Simulation summary

| formula | symmetry | theory | Debye temperature TD [K] | experimental value |
|---|---|---|---|---|
| NdGaO3 | Pnma | r²SCAN0 | 530 | Debye temperature = 514.2 K (77 K, from elastic constants, ultrasonic elastic constants) |